DFT results

According to PBEsol+D3(BJ), Cs3NbSe2Te2 in Fmm2 has a cell volume per atom of 39.9 Å³/atom.
At the DFT-r2SCAN level, CoNi2AgN in P4/mmm shows a cell volume per atom of 11.1 Å³/atom.
At the DFT-r2SCAN level, Mg3CdHfO6 in R3m, No. 160 shows a cell volume per atom of 13.1 Å³/atom.
At the r2SCAN+U level, K2NaMnO4 in Fddd, No. 70 shows a cell volume per atom of 15.6 Å³/atom.
At the rVV10 level, ZnCdC2N4 in R-3m, No. 166 (superlattice, 2/2 stacking) shows a cell volume per atom of 12.3 Å³/atom.
According to rVV10, C6H2B2F2Se4 in P-1, No. 2 has a cell volume per atom of 15.8 Å³/atom.
At the vdW-DF-cx level, rock-salt NbC in Fm-3m shows a cell volume per atom of 11.1 Å³/atom. As measured, NbC (Fm-3m) has a volume of 11.16 Å³/atom (diffraction).
According to DFT-r2SCAN, KTi3S6 in R-3, No. 148 has a cell volume per atom of 24.3 Å³/atom.